composition & method & unit-cell volume [Å³] \\
\hline
DyAl (CsCl type, Pm-3m, 2 atoms per cell, X-ray diffraction) & experiment & 50 \\
Na2V3O7 (P31c, 72 atoms per cell, diffraction) & experiment & 979 \\
Bi2Se3 (rhombohedral tetradymite-type, R-3m, hexagonal axes, 15 atoms per cell, hexagonal setting) & experiment & 424 \\
NaGeAu (Imm2, 12 atoms per cell, diffraction) & experiment & 241 \\
TbSb (Fm-3m, 8 atoms per cell, diffraction) & experiment & 235 \\
BaMoO3 (perovskite type, Pm-3m, 5 atoms per cell) & experiment & 66 \\
LiH7C4O2 (P21/c, 56 atoms per cell, 298 K, diffraction) & experiment & 533 \\
NdGaO3 (Pnma, 20 atoms per cell, diffraction) & experiment & 229 \\
Ni3Nb (γ'' (body-centred tetragonal), I4/mmm, Z = 2) & experiment & 97 \\
Ba2PbO4 (K2NiF4 type, I4/mmm, 14 atoms per cell) & experiment & 246 \\
ZrB12 (cubic UB12-type, Fm-3m, Z = 4, single crystal, 97 K, single-crystal XRD) & experiment & 405 \\
Ba2CaB2O6 (C2/m, Z = 2, diffraction) & experiment & 303 \\